DFT results

| formula | symmetry | case | theory | room-temperature resistivity [uOhm cm] | observed |
|---|---|---|---|---|---|
| fcc iridium | No. 225 | (001) plane strained biaxially by +1.5% | r²SCAN | 5 | unstrained Ir (Fm-3m): resistivity 5.3 μΩ cm (293 K) |
| Os$_{2}$Si$_{2}$Sr | No. 139 | - | GGA-PBEsol | 21 | - |
| Nb$_{2}$Ta | No. 139 | lattice fixed to that of TaMo$_{2}$ | GGA-PBEsol | 13 | - |
| C$_{2}$NbZr | No. 129 | 2/2 superlattice | GGA-PBEsol | 32 | Zr0.5Nb0.5C (alloy, Fm-3m): resistivity 68 μΩ cm (before irradiation) |
| Al$_{3}$Cu | No. 139 | - | r²SCAN | 4 | - |
| AsMo$_{2}$Sb | No. 187 | - | GGA-PBEsol | 21 | - |
| Ba (barium metal) | No. 229 | -2.4% [111] uniaxial strain | r²SCAN | 25 | unstrained Ba (Im-3m): resistivity 36 μΩ cm (293 K, electrical conductivity) |
| Cu$_{4}$KS$_{3}$ | No. 123 | - | GGA-PBEsol | 66 | resistivity 244 μΩ cm (polycrystal, 298 K, conductivity, pressed pellet) |
| β-molybdenum diboride | No. 166 | (0001) plane strained biaxially by +1% | GGA-PBEsol | 10 | unstrained MoB2 (phase not stated): resistivity 45 μΩ cm (293 K) |
| TaP | P-6m2 | on the lattice of MoP | r²SCAN | 14 | unstrained TaP (I41md): resistivity 77.98 μΩ cm (single crystal, in the basal plane, 300 K, dc transport in a PPMS) |
| RuO2 | P42/mnm | - | GGA-PBEsol | 40 | resistivity 35 μΩ cm (rutile, single crystal, 295 K) |
| BaCd$_{2}$Pt$_{2}$ | No. 139 | - | r²SCAN | 18 | - |
| Au (gold) | No. 225 | +3% equibiaxial strain in (110), other strain components zero | r²SCAN | 5 | unstrained Au (Fm-3m): resistivity 2.4 μΩ cm (300 K) |
| H$_{3}$Li$_{3}$Pt | No. 123 | - | r²SCAN | 9 | - |
| V2C | P-3m1 | - | GGA-PBEsol | 28 | - |
| NiCu3 | P-6m2 | - | GGA-PBEsol | 3 | Cu0.75Ni0.25 (alloy, Fm-3m): resistivity 30.6 μΩ cm (polycrystal, 293 K, annealed, nominal composition) |